DFT results

* LuAu3Al7 in #167: DFT (r2SCAN) reflectance (450 nm) 59 %, reflectance (550 nm) 58 %, reflectance (633 nm) 58 %, reflectance (650 nm) 58 %
* Mg3HgTe4 in #215, -1.5% axial strain in the [001] direction: r2SCAN+D3(BJ) volume 33 Å³ per atom
* P63/mmc MoTe2(0001) on I-42d CuAlS2(101): r2SCAN+rVV10 with HSE06 band edges valence offset (film less substrate) 0.56 eV, conduction offset (film less substrate) -1.36 eV
* SrPd5(10-10) (P6/mmm)/IrO2(101) (P42/mnm) interface: r2SCAN+rVV10 work of separation 2.48 J/m², shortest distance across 2.30 Å, contact potential -2.46 eV
* Ga2Se5 in C2/m: vdW-DF3-opt2 density 5.15 g/cm³, energy above competing phases 19 meV/atom
* La4N2Te3 in #62: r2SCAN+rVV10 shifted to the HSE06 gap computed onset above band gap 0.54 eV, onset of direct absorption at 10 per μm 2.67 eV, direct absorption at 589 nm 1.6 per μm, efficiency of an ideal solar cell 0.5 μm thick by direct absorption 16.6 %
* AgGa5Se8 in #111, at a temperature of 600 K: r2SCAN+rVV10 cubic forces at classical thermal displacements percent of harmonic 26, four phonon percent of heat carrying phonons scattering 27, tunnelling percent of conductivity 14
* Ba5Zn5In in P-6m2: DFT (r2SCAN) mean Bader basin volume (Ba) 32.5 Å³, mean Bader basin volume (Zn) 26.0 Å³, mean Bader basin volume (In) 59.5 Å³
* AgGaC4N4 in P-43m: HSE06+BSE binding energy of the lowest direct exciton 1.983 eV, energy of the lowest bright exciton 3.989 eV, refractive index at 589 nm with excitons 1.664
* BaGaAsO in #186, hole-type charge carriers: HSE06 + SOC highest power factor over relaxation time (with a coefficient of at least 100 microvolt per K, 300 K) 3.8 ×10¹⁰ W/(m K² s), highest power factor over relaxation time (with a coefficient of at least 100 microvolt per K, 600 K) 21 ×10¹⁰ W/(m K² s)
* WO3 in #4: DFT (r2SCAN) formation energy -2.3 eV per atom; vs expt.: WO3 (P21/c): formation enthalpy -842.9 kJ/mol
* La3SbO7 in #63, hole-type charge carriers: HSE06 + SOC Seebeck coefficient at 600 K (doping 1e+18 per cm³) 699 μV/K, Seebeck coefficient at 600 K (doping 1e+19 per cm³) 500 μV/K, Seebeck coefficient at 600 K (doping 1e+20 per cm³) 305 μV/K, Seebeck coefficient at 600 K (doping 1e+21 per cm³) 128 μV/K
* Ag(111) (Fm-3m)/Ba3Nb2O8(0001) (R-3m) interface, lattice match 2: r2SCAN+rVV10 shortest distance across 2.81 Å, interface dipole 2.15 eV
* Si3N4(10-10) (P31c)/CdZnTe2(100) (P-4m2) [zincblende (110)] heterojunction: r2SCAN+rVV10 with HSE06 band edges valence offset (film less substrate) -1.35 eV, conduction offset (film less substrate) 3.26 eV
* MgCdTe2 in #31: DD-RSH-CAM computed band gap by DD-RSH-CAM 2.89 eV
* TaNbCN in P-3m1: hybrid DFT (HSE06) elastic constant C33 726.9 GPa, elastic constant C44 210.4 GPa, Poisson's ratio (Hill average) 0.229, longitudinal speed of sound in a polycrystal 7.367 km/s, transverse speed of sound in a polycrystal 4.370 km/s, elastic Debye temperature 644.9 K
* TiSi2Se6 in P-31m: LAK computed band gap 0.0 eV
* CuAlO2(11-20) (P63/mmc)/RbTbSe2(10-14) (R-3m) interface: r2SCAN+rVV10 work of separation 0.811 J/m², shortest distance across 2.38 Å, interface dipole 0.301 eV
* Tl2OsCl6 in I4/mmm: r2SCAN+rVV10 shifted to the HSE06 gap refractive index at long wavelengths 2.18, electronic permittivity 4.77, refractive index at 589 nm 2.35, birefringence at long wavelengths 0.099, birefringence at 589 nm 0.259, onset of direct absorption at 1 per μm 1.63 eV
* SiO2(101) (I-42d)/SnWO4(010) (Pnna) interface: r2SCAN+rVV10 shortest distance across 2.03 Å
* Hf4Si2AsS in #187: MACE-MPA-0 (machine-learned potential) formation energy -0.9 eV per atom
* InxAl1−xAs (x = 0.3125)/CdxMg1−xSe (x = 0.125) interface grown on InP(110): HSE06 + SOC (remark: this method failed a lab check: barrier for electrons) electron barrier from the first layer into the second 0.042 eV
* Dy5(BO3)2F9 in #15: DFT (r2SCAN) formation energy -4.0 eV per atom
* zircon-type CeVO4: DFT (LDA) formation energy -3.2 eV per atom
* SrScSi4N7 in #186, hole-type charge carriers: r2SCAN + SOC Seebeck coefficient at 900 K (doping 1e+18 per cm³) 783 μV/K, Seebeck coefficient at 900 K (doping 1e+19 per cm³) 584 μV/K, Seebeck coefficient at 900 K (doping 1e+20 per cm³) 386 μV/K, Seebeck coefficient at 900 K (doping 1e+21 per cm³) 187 μV/K
* SnxHf1−xSe2 (x = 0.37) in #164, random substitutional alloy: r2SCAN+rVV10 mixing energy 39.4 meV/atom, interaction parameter 0.507 eV per shared site, density 6.72 g/cm³, volume above Vegard's law 1.1 %
* In5P2Sb3 in #119: DFT (r2SCAN) formation energy -0.2 eV per atom
* Ba2Sr3Ca7 in #10: DFT (r2SCAN) plasma frequency 1.49 eV, rms Fermi velocity 2.28 ×10⁵ m/s, resistivity times mean free path 57.3 ×10⁻¹⁶ Ω m², lowest plasma frequency 1.15 eV, highest plasma frequency 1.66 eV, resistivity times mean free path along best axis 45.8 ×10⁻¹⁶ Ω m²
* ScRhGa5 in #123: DFT (r2SCAN) field gradient Vzz (Sc) -1.07 ×10²¹ V/m², field gradient's asymmetry (Sc) 0.00, quadrupole coupling size (Sc) 5.69 MHz, highest NQR line (Sc) 1.22 MHz, field gradient Vzz (Rh) 0.31 ×10²¹ V/m², field gradient's asymmetry (Rh) 0.00
* Fe2Ti3O8 in #96: r2SCAN+U shear modulus 34 GPa, Young's modulus 93 GPa
* ScTiTaO6 in #102, negative charge carriers (e⁻): r2SCAN + SOC Seebeck coefficient at 900 K (doping 1e+18 per cm³) -802 μV/K, Seebeck coefficient at 900 K (doping 1e+19 per cm³) -604 μV/K, Seebeck coefficient at 900 K (doping 1e+20 per cm³) -406 μV/K, Seebeck coefficient at 900 K (doping 1e+21 per cm³) -209 μV/K
* As4Se3 in R-3m: HSE06+D3(BJ) (remark: doubtful: the k-points may have missed a band edge, or a crossing of bands) computed widest gap near the Fermi level 0.247 eV, computed gap between filled and empty levels 0.247 eV